Simulation summary

crystal; space group; system; functional; result; expt.
RhAl3; P63/mmc; -; DFT-r2SCAN; bulk modulus 148 GPa; -
chalcopyrite silver aluminum sulfide; I4̄2d; +2% [001] uniaxial strain; DFT-r2SCAN; volume 21.3 Å³ per atom; unstrained AgAlS2 (I-42d): volume = 20.80 Å³/atom (diffraction)
WC-type VN; P-6m2; -; TM; volume 8.6 Å³ per atom; VN (Fm-3m): volume = 8.82 Å³/atom (293 K, diffraction)
Nb₈Ni; Fmmm; 4 GPa; BLYP; density of states within about 0.2 eV of the Fermi level 0.988 states/eV per atom; -